First-principles data

With GGA-PBEsol, we obtain for the F_O defect (site 3 of 6) in MgZnO2 (magnesium zinc oxide) (Pm, #6) (1 in 12) a lattice parameter a of 5.249 Å, a cell length b of 3.042 Å, a c of 7.424 Å, a mean distance between the dopant and its 6 nearest neighbours of 2.249 Å and a volume change per atom of 3.510 %. With GGA-PBEsol, we obtain for Ga5AlAs6 (gallium aluminum arsenide) (P3m1, #156) a lattice parameter a of 4.026 Å and a c of 19.68 Å. With GGA-PBEsol, we obtain for InGaN2 (indium gallium nitride) (P-4m2, #115) a lattice parameter a of 3.337 Å, a c of 4.782 Å, a volumetric mass density of 6.629 g/cm^3, a mean NN distance of 2.014 Å, a min. N–1NN distance of 1.973 Å and a longest N bond length in the first coordination shell of 2.139 Å. With GGA-PBEsol, we obtain for B2AsSb (P-4m2, #115) a lattice parameter a of 3.535 Å, a c of 5.022 Å, a volumetric mass density of 5.777 g/cm^3, a mean NN distance of 2.140 Å, a min. Sb–1NN distance of 2.228 Å and a longest Sb bond length in the first coordination shell of 2.228 Å. Calculations on the Cd_Ni defect in perovskite KNiF3 (Pm-3m, #221) (1 in 6) with GGA-PBEsol yield a lattice parameter a of 4.036 Å, a mean distance between the dopant and its 6 nearest neighbours of 2.195 Å and a volume change per atom of 4.610 %. With GGA-PBEsol, we obtain for Si-I a lattice parameter a of 5.440 Å, a volumetric mass density of 2.317 g/cm^3, a mean NN distance of 2.356 Å and a mean Si–neighbor distance (4 nearest neighbors) of 2.356 Å. When Si (Fd-3m) is measured, a = 5.43 Å (face-centred cubic) and the density is 2.33 g/cm³ (cubic, 298 K). Calculations on InAl2PAs2 (I-4m2, #119) with GGA-PBEsol yield a lattice parameter a of 4.061 Å, a c of 17.20 Å, a volumetric mass density of 4.093 g/cm^3, a mean NN distance of 2.457 Å, a min. Al–1NN distance of 2.411 Å and a longest Al bond length in the first coordination shell of 2.454 Å. Calculations on layered alpha-LiAlO2 (-4.5% uniaxial strain along [0001]) with GGA-PBEsol yield a lattice parameter a of 2.816 Å, a c of 13.56 Å, a volumetric mass density of 3.526 g/cm^3, a mean NN distance of 1.947 Å, a min. Li–1NN distance of 2.054 Å and a longest Li bond length in the first coordination shell of 2.054 Å. In the lab, unstrained LiAlO2 (α, R-3m) shows a = 2.799, c = 14.18 Å and a density of 3.401 g/cm³. Calculations on zircon-type LuPO4 (I4_1/amd, #141) with GGA-PBEsol yield a lattice parameter a of 6.795 Å, a c of 5.952 Å, a volumetric mass density of 6.524 g/cm^3, a mean NN distance of 1.665 Å, a min. O–1NN distance of 1.548 Å and a longest O bond length in the first coordination shell of 1.548 Å. As measured, LuPO4 (I41/amd) has a = 6.792, c = 5.954 Å (zircon) and a density of 6.53 g/cm³. Calculations on Cu substituting for Ge in SnGeSeTe (Pmm2) (under -0.75% of biaxial strain in the (001) plane (on the ordered crystal's own axes), 25% Cu) with GGA-PBEsol yield a lattice parameter a of 4.122 Å, a cell length b of 5.866 Å, a c of 4.452 Å, a mean distance between the dopant and its 4 nearest neighbours of 2.619 Å and a volume change per atom of -0.856 %. With GGA-PBEsol, we obtain for TaIrCo2 intermetallic (P4/mmm, #123) a lattice parameter a of 3.721 Å, a c of 3.666 Å, a volumetric mass density of 16.06 g/cm^3 and a mean NN distance of 2.612 Å. Calculations on ZnSiN2 (R3m, #160) (-4.5% biaxial strain in the (0001) plane) with GGA-PBEsol yield a lattice parameter a of 2.918 Å, a c of 15.86 Å, a volumetric mass density of 5.176 g/cm^3, a mean NN distance of 1.750 Å, a min. N–1NN distance of 1.635 Å and a longest N bond length in the first coordination shell of 2.062 Å. With r²SCAN, we obtain for HfSiC2 (P-4m2, #115) (-1% biaxial strain in the (001) plane) a lattice parameter a of 3.267 Å, a c of 4.834 Å, a volumetric mass density of 7.422 g/cm^3, a mean NN distance of 1.987 Å, a min. Si–1NN distance of 1.939 Å and a longest Si bond length in the first coordination shell of 1.939 Å. Calculations on BaMg2Sb2 (barium magnesium antimonide) (C2/m, #12) with GGA-PBEsol yield a lattice parameter a of 8.241 Å, a cell length b of 4.765 Å, a c of 8.058 Å, a volumetric mass density of 4.507 g/cm^3, a mean NN distance of 3.007 Å and a mean Ba–neighbor distance (6 nearest neighbors) of 3.479 Å. Experimentally, BaMg2Sb2 (Al2CaSi2 type, P-3m1) has a density of 4.47 g/cm³ (X-ray density). With GGA-PBEsol, we obtain for TaW2N3 (P-62m) a lattice parameter a of 4.977 Å, a c of 2.863 Å, a volumetric mass density of 15.97 g/cm^3 and a mean NN distance of 2.190 Å. Calculations on rutile GeO2 (P42/mnm) (at 4 GPa) with GGA-PBEsol yield a lattice parameter a of 4.395 Å, a c of 2.879 Å, a volumetric mass density of 6.250 g/cm^3, a mean NN distance of 1.879 Å, a min. O–1NN distance of 1.879 Å and a longest O bond length in the first coordination shell of 1.900 Å. In experiments on GeO2 (P42/mnm) at ambient pressure, a = 4.396 Å (298 K, X-ray powder diffraction). In experiments on GeO2 (tetragonal, P42/mnm) at ambient pressure, the density is 6.239 g/cm³ (298 K). Calculations on alpha-Ti (P63/mmc) (-1.6% biaxial strain in the (0001) plane) with GGA-PBEsol yield a lattice parameter a of 2.856 Å, a c of 4.651 Å, a volumetric mass density of 4.839 g/cm^3, a mean NN distance of 2.851 Å, a min. Ti–1NN distance of 2.851 Å and a longest Ti bond length in the first coordination shell of 2.856 Å. Measurements on unstrained Ti (P63/mmc) find a density of 4.5 g/cm³ (wire). Measurements on unstrained Ti (hcp, P63/mmc) find a = 2.95, c = 4.69 Å (298 K). With GGA-PBEsol, we obtain for perovskite BaZrS3 (Pnma, #62) (+3% biaxial strain in the (010) plane) a lattice parameter a of 7.295 Å, a cell length b of 9.764 Å, a c of 7.158 Å, a volumetric mass density of 4.231 g/cm^3, a mean NN distance of 2.670 Å and a min. Ba–1NN distance of 3.180 Å. In the lab, BaZrS3 (distorted perovskite, Pnma) shows a = 7.061, b = 9.977 Å (Pnma setting, powder XRD, on the paper's own axes). With GGA-PBEsol, we obtain for antifluorite Na2S (Fm-3m) a lattice parameter a of 6.509 Å, a volumetric mass density of 1.879 g/cm^3, a mean NN distance of 2.819 Å, a min. S–1NN distance of 2.819 Å and a longest S bond length in the first coordination shell of 2.819 Å. Experiment gives it a = 6.526 Å (antifluorite) and a density of 1.856 g/cm³ (cubic, 287 K). Calculations on D022 TiAl3 (+2% uniaxial strain along [110]) with GGA-PBEsol yield a lattice parameter a of 3.855 Å, a c of 8.512 Å, a volumetric mass density of 3.382 g/cm^3, a mean NN distance of 2.699 Å, a min. Al–1NN distance of 2.699 Å and a longest Al bond length in the first coordination shell of 2.871 Å. Experiment gives unstrained TiAl3 (D022, I4/mmm) a = 3.83, c = 8.57 Å. Experiment gives unstrained TiAl3 (I4/mmm) a density of 3.36 g/cm³. With GGA-PBEsol, we obtain for Sb substituting for Se in GeSSe (Cc) (12.5% Sb) a lattice parameter a of 7.894 Å, a cell length b of 7.911 Å, a c of 6.081 Å, a mean distance between the dopant and its 2 nearest neighbours of 2.652 Å and a volume change per atom of -0.589 %. With GGA-PBEsol, we obtain for PtCoO2 (R-3m) a lattice parameter a of 2.809 Å, a c of 17.72 Å, a volumetric mass density of 11.76 g/cm^3 and a mean NN distance of 1.913 Å. When PtCoO2 (R-3m) is measured, a = 2.823, c = 17.808 Å (delafossite, hexagonal setting, powder XRD). With GGA-PBEsol, we obtain for LiAu3 intermetallic (Pm-3m, #221) a lattice parameter a of 3.983 Å, a volumetric mass density of 15.71 g/cm^3 and a mean NN distance of 2.817 Å. Measurements on it find a = 3.973 Å (diffraction). With GGA-PBEsol, we obtain for β-Sn (I41/amd) (at 6 GPa) a lattice parameter a of 5.665 Å, a c of 3.071 Å, a volumetric mass density of 8.000 g/cm^3, a mean NN distance of 2.935 Å, a min. Sn–1NN distance of 2.935 Å and a longest Sn bond length in the first coordination shell of 3.071 Å. When Sn (β (white), I41/amd) at ambient pressure is measured, the density is 7.31 g/cm³ (293 K). When Sn (β-Sn, I41/amd) at ambient pressure is measured, a = 5.83, c = 3.182 Å (polycrystal, matrix phase in melt-spun Sn-3.5Ag alloy, X-ray diffraction). Calculations on 3C-SiC (F-43m, #216) (at 4 GPa) with GGA-PBEsol yield a lattice parameter a of 4.331 Å, a volumetric mass density of 3.279 g/cm^3, a mean NN distance of 1.875 Å, a min. Si–1NN distance of 1.875 Å, a longest Si bond length in the first coordination shell of 1.875 Å and a volume change of -1.727 %. When SiC (β (3C), F-43m) at ambient pressure is measured, the density is 3.21 g/cm³ (293 K). When SiC (β (sphalerite), F-43m) at ambient pressure is measured, a = 4.348 Å (298 K). With r²SCAN, we obtain for IrCoGeSi (P2_1, #4) (+1% uniaxial strain along [001]) a lattice parameter a of 4.582 Å, a cell length b of 4.699 Å, a c of 4.805 Å, a volumetric mass density of 11.30 g/cm^3, a mean NN distance of 2.322 Å and a min. Si–1NN distance of 2.293 Å. With GGA-PBEsol, we obtain for CuCrO2 (copper chromium oxide) (C2/m, #12) a lattice parameter a of 4.930 Å, a cell length b of 2.958 Å and a c of 5.962 Å. With GGA-PBE, we obtain for the O_N defect (next to 6 Sc) in Sc5AlN6 (scandium aluminum nitride) (C2/m, #12) (1 in 12) a lattice parameter a of 16.29 Å, a cell length b of 3.138 Å, a c of 5.453 Å, a mean distance between the dopant and its 6 nearest neighbours of 2.271 Å and a volume change per atom of -0.463 %. Calculations on BaRh2P2 (barium rhodium phosphide) (I4/mmm, #139) with GGA-PBEsol yield a lattice parameter a of 3.904 Å, a c of 12.57 Å, a volumetric mass density of 7.023 g/cm^3 and a mean NN distance of 2.535 Å. Experimentally, it has a = 3.931, c = 12.574 Å (ThCr2Si2-type tetragonal, single crystal, single-crystal X-ray diffraction). Calculations on antiperovskite La3InN with GGA-PBEsol yield a lattice parameter a of 5.064 Å, a volumetric mass density of 6.977 g/cm^3 and a mean NN distance of 2.742 Å. When La3InN (Pm-3m) is measured, a = 5.128 Å (diffraction) and the density is 6.821 g/cm³ (cubic, calculated from X-ray lattice parameter). Calculations on TiWCN (R3m, #160) (at 12 GPa) with r²SCAN yield a lattice parameter a of 3.010 Å, a c of 14.90 Å, a volumetric mass density of 10.98 g/cm^3, a mean NN distance of 2.104 Å, a min. C–1NN distance of 2.068 Å and a longest C bond length in the first coordination shell of 2.107 Å. With GGA-PBEsol, we obtain for galena (PbS) a lattice parameter a of 5.901 Å, a volumetric mass density of 7.736 g/cm^3 and a mean NN distance of 2.950 Å. When it is measured, a = 5.94 Å (cubic) and the density is 7.61 g/cm³ (298 K).